Simulation summary

K2HgSnSe4 (I-42m); HSE06; atomic volume: 29.6 Å^3/atom [experimental value: volume = 28.27 Å³/atom (diffraction)]
Ni4InSi (Pmc21, no. 26); r²SCAN; plasma frequency ωp: 2.83 eV; RMS Fermi velocity: 3.36 ×10⁵ m/s; ρ·λ: 22.0 ×10⁻¹⁶ Ω m²; smallest principal plasma frequency: 2.29 eV; maximum plasma frequency: 3.58 eV; ρλ along the most favorable axis: 14.2 ×10⁻¹⁶ Ω m²
BaCdPuO5 (C2/c, no. 15); r²SCAN; energy separation to the next valence band of the same spin: 0.02 eV
CaNiAu (Imma, no. 74); r²SCAN; volume-normalised absorption cross-section of a small spherical particle in water over 400–700 nm: 22 μm²/μm³; volume-normalised absorption cross-section of a small spherical particle in water over 700–1350 nm: 4.7 μm²/μm³
Nb4N5 (I4/m, no. 87); MS1; average DOS within approximately ±0.4 eV of the Fermi level: 0.221 states/eV per atom
V4N (Pm-3m, no. 221); PET-OMAD-S (machine-learned potential); atomic volume: 11.7 Å^3/atom
ZrSi2/Si(100) Schottky contact, with segregated Ba; r²SCAN; interface energy per unit area: 1.02 J/m²
WS2 on SnSe; r2SCAN+rVV10 with HSE06 band edges (remark: this method failed a lab check: barrier for holes); valence band offset Ev(SnSe) − Ev(WS2): 1.082 eV
Mg2NbN3 (P-3m1, no. 164); r²SCAN; shear modulus G: 74 GPa; Young's modulus of elasticity: 189 GPa
OsC3O3Cl2 (C2/m, no. 12); r2SCAN+rVV10; electron effective mass at 6° from the a axis: 1.6 mₑ; b-axis electron effective mass: 6.9 mₑ; electron m* at 6° relative to the a–b plane normal: 6.9 mₑ
TaSiSe2 (P63/mmc, no. 194); PBEsol; atomic volume: 20.5 Å^3/atom
Li4Ag4Se3S (Cm); vdW-DF-C09; formation energy per atom: -0.66 eV per atom